Calculations on BaSF in Cmce, no. 64 with r2SCAN meta-GGA yield a net magnetic moment of 0.0 μB per atom. Calculations on RbCuTa₂Te₅ in P2₁/m, no. 11 with r2SCAN meta-GGA yield a volume of 31 Å³ per atom. Calculations on chromium(III) arsenate in Cmmm, no. 65 (transition: Néel) with r2SCAN fit to orders, mean field yield a mean-field Néel temperature by the fit to orders of 228 K. With r2SCAN meta-GGA, we obtain for ordered Ta₀.₅Nb₀.₅C in P6̄m2, no. 187 an elastic constant C13 of 138.1 GPa, an elastic constant C33 of 746.8 GPa, an elastic constant C44 of 53.06 GPa, a Poisson's ratio (Hill average) of 0.322, a longitudinal speed of sound in a polycrystal of 6.472 km/s and a transverse speed of sound in a polycrystal of 3.315 km/s. Calculations on Ca₄LaMg₄In in P4/m, no. 83 with r2SCAN meta-GGA yield a calculated band gap of 0.0 eV. With r2SCAN meta-GGA, we obtain for Ce₂ON₂ in P3̄m1, no. 164 a shear modulus of 56 GPa and a Young's modulus of 148 GPa. Calculations on Li₄Sr₃Ge₂Sb₂ in Immm, no. 71 with DFT (PBE) yield a net magnetic moment of 0.0 μB per atom. With r2SCAN meta-GGA, we obtain for SrPtSn in P-62m (no spin) a formation energy of -0.9 eV per atom. Calculations on CsScTe₂ in P6₃/mmc, no. 194 with r2SCAN+rVV10 (remark: without LO-TO splitting) yield a highest zone-center phonon frequency of 247 cm⁻¹. Calculations on fcc hafnium with DFT (PBE) yield a volume of 23 Å³ per atom. Experiment gives Hf (P63/mmc) a volume of 22.35 Å³/atom (diffraction). With r2SCAN meta-GGA, we obtain for HoZn₃ in Cmcm, no. 63 (no spin) a volume of 18 Å³ per atom. In the lab, HoZn3 (Pnma) shows a volume of 18.45 Å³/atom (diffraction). Calculations on alpha-titanium in P6₃/mmc, no. 194 with r2SCAN meta-GGA yield a volume of 17 Å³ per atom. In experiments on Ti (P63/mmc), the volume is 17.66 Å³/atom (diffraction).